Task: estimate the LDA result for Ir (-2.25% strain along [111], no Poisson relaxation).
Answer: density of states within about 0.2 eV of the Fermi level 0.877 states/eV per atom, mean Fermi velocity 8.161 10⁵ m/s, Drude plasma energy (mean over directions) 11.01 eV, Drude plasma energy (in the basal plane) 11.03 eV, Drude plasma energy (along c) 10.96 eV and resistivity times mean free path, ρλ (mean over directions) 3.629 10⁻¹⁶ Ω m²
When Ir (Fm-3m) is measured, the product of resistivity and mean free path is 3.8 10⁻¹⁶ Ω m² (film, 295 K, by Fuchs' model, Fuchs-Sondheimer fit of resistivity against thickness).

Task: estimate the LDA result for Cd3Ga2Si2Sr2Zn [C2].
Answer: density of states within about 0.2 eV of the Fermi level 0.253 states/eV per atom

Task: estimate the r²SCAN result for BaF6Mo [R-3] (remark: doubtful: the average over energy may be far from the value at the Fermi level itself, and can even change the other way).
Answer: density of states within about 0.2 eV of the Fermi level 0.991 states/eV per atom

Q: What does r²SCAN give for Co2IrNb2Ru3 [Pmm2] (under an applied pressure of 10 GPa)?
A: The density of states within about 0.2 eV of the Fermi level is 0.877 states/eV per atom.

Q: What does rSCAN give for Fe6Si [R-3m] (FM)?
A: The density of states within about 0.2 eV of the Fermi level is 0.622 states/eV per atom, the spin polarisation near the Fermi level is -40.89 % and the largest spin moment on one atom is 2.613 μB.

Task: estimate the LDA result for Hf5Pd3 [P4/mmm].
Answer: density of states within about 0.2 eV of the Fermi level 0.823 states/eV per atom

Q: What does TPSS give for BHf2Pt6 [Fm-3m] (keeping the Ti2Pt6B lattice)?
A: The density of states within about 0.2 eV of the Fermi level is 1.033 states/eV per atom.

Task: estimate the r²SCAN result for Mn2Rh3Sb [P-3m1] (+3% biaxial strain in the (0001) plane, other dimensions held).
Answer: density of states within about 0.2 eV of the Fermi level 0.306 states/eV per atom, spin polarisation near the Fermi level 75.36 %, largest spin moment on one atom 4.086 μB, energy relative to the unstrained cell 33.25 meV/atom and mean in-plane stress, positive in tension 10.93 GPa

Task: estimate the HSE06 result for YPt [Pm-3m].
Answer: density of states within about 0.2 eV of the Fermi level 0.460 states/eV per atom and mean Fermi velocity 9.495 10⁵ m/s

Q: What does r²SCAN give for CGaMnV [P-3m1]?
A: The density of states within about 0.2 eV of the Fermi level is 0.458 states/eV per atom, the spin polarisation near the Fermi level is -31.55 % and the largest spin moment on one atom is 2.522 μB.

Task: estimate the MS0 result for Ba2CoCuN [P4/mmm].
Answer: density of states within about 0.2 eV of the Fermi level 0.442 states/eV per atom

Task: estimate the MGGAC result for the (11-20) surface plane of Ag2Al7 [P-31m] (7.6 Å thick layer).
Answer: density of states within about 0.2 eV of the Fermi level 0.333 states/eV per atom

Task: estimate the LDA result for SrTl [Pm-3m].
Answer: density of states within about 0.2 eV of the Fermi level 0.568 states/eV per atom and mean Fermi velocity 7.560 10⁵ m/s

Q: What does mBEEF give for Au5Sn [R32] (+1.5% equibiaxial strain in (0001)) (remark: doubtful: the k-mesh, or the interpolation on it, may be too coarse)?
A: The density of states within about 0.2 eV of the Fermi level is 0.299 states/eV per atom.

Task: estimate the r2SCAN-L result for Mn2PdTi3 [P4/mmm].
Answer: density of states within about 0.2 eV of the Fermi level 0.387 states/eV per atom

Q: What does PBEsol give for the (1 1 0) surface plane of AgAlCoTi [P4mm] (8.0 Å thick layer)?
A: The density of states within about 0.2 eV of the Fermi level is 0.749 states/eV per atom.